Simulation summary

When rhombohedral Bi$_{2}$MnTe$_{4}$ in R$\bar{3}$m is calculated with hybrid DFT (HSE06), the computed band gap is 1.1 eV. Experiment gives it a band gap of 0.17 eV (single crystal, 30 K, infrared interband onset).

We ran hybrid DFT (HSE06) on hexagonal Na$_{2}$CuAs in P6$_{3}$/mmc and found that its computed band gap is 0.2 eV.

We ran hybrid DFT (HSE06) on monoclinic Tl$_{2}$TiBr$_{6}$ in P2$_{1}$/c and found that its computed band gap is 2.3 eV.

We ran hybrid DFT (HSE06) on 3C-GaP ((111) biaxial strain, ε = -3%) and found that its computed band gap is 1.9 eV. When unstrained GaP (zincblende, F-43m) is measured, the band gap is 2.25 eV (300 K).

When trigonal SrLa$_{2}$ON$_{2}$ in P3m1 is calculated with GW (G₀W₀@r2SCAN), the computed band gap is 2.4 eV.

We ran GW (G₀W₀@PBE) on tetragonal ScGaAl$_{2}$N$_{4}$ in I$\bar{4}$ and found that its computed band gap is 4.2 eV.

We ran DFT (PBE) on ScTaO4 in I-4m2 and found that its computed band gap is 2.8 eV.

When cubic PbCO$_{3}$ in P2$_{1}$3 is calculated with DD-RSH-CAM with spin-orbit coupling, the computed band gap is 6.8 eV. Experimentally, PbCO3 (Pnma) has a band gap of 4.4 eV.

We ran hybrid DFT (HSE06) on trigonal BaInBi in P$\bar{3}$m1 and found that its computed band gap is 0.0 eV.

When rock salt TaC in Fm$\bar{3}$m ((001) biaxial strain, ε = +0.8%) is calculated with DFT (PBE), the computed band gap is 0.0 eV.

We ran r2SCAN+rVV10 on CsOsTeO6 in Imma and found that its computed band gap is 0.7 eV.

When zinc blende AlAs in F$\bar{4}$3m (pressurized to 2 GPa) is calculated with hybrid DFT (HSE06), the computed band gap is 2.1 eV. In the lab, AlAs (F-43m) at ambient pressure shows a band gap of 2.15 eV (300 K).

We ran GLLB-SC on cubic BaF2 in Fm-3m (+2.4% uniaxial strain along [001]) and found that its computed band gap is 12.6 eV. Measurements on unstrained BaF2 (Fm-3m) find a band gap of 10.59 eV.

We ran DFT (r2SCAN) on tetragonal CaPdH in P4/mmm and found that its computed band gap is 0.0 eV.

We ran hybrid DFT (HSE06) on tetragonal CdInAlTe$_{4}$ in I$\bar{4}$ and found that its computed band gap is 2.0 eV.

When monoclinic GaSeBr in P2$_{1}$/c is calculated with GW (G₀W₀@r2SCAN), the computed band gap is 4.0 eV.

We ran DFT (r2SCAN) on rhombohedral ordered Cs$_{0.5}$Li$_{0.5}$Sn in R$\bar{3}$m and found that its computed band gap is 0.0 eV.

We ran DFT (PBE) on tetragonal Al$_{2}$BAs$_{3}$ in I$\bar{4}$m2 and found that its computed band gap is 0.8 eV.

When Pb2HfZrO6 in Fm-3m is calculated with HSE06@PBE, the computed band gap is 3.5 eV.

We ran HSEsol on hexagonal CrSi$_{2}$ and found that its computed band gap is 1.4 eV. In the lab, CrSi2 (P6222) shows a band gap of 0.35 eV.

When rock salt RbI (pressurized to 2 GPa) is calculated with hybrid DFT (HSE06), the computed band gap is 5.3 eV. In experiments on RbI (NaCl structure, Fm-3m) at ambient pressure, the band gap is 6.3 eV.

We ran hybrid DFT (HSE06) on Cs3Ca2H4F3 in I4/mmm and found that its computed band gap is 4.8 eV.

When sphalerite-type CdTe is calculated with GW (G₀W₀@PBE), the computed band gap is 1.2 eV. Experimentally, CdTe (F-43m) has a band gap of 1.44 eV.

When SrMg2As2 in P-3m1 is calculated with hybrid DFT (HSE06), the computed band gap is 1.9 eV.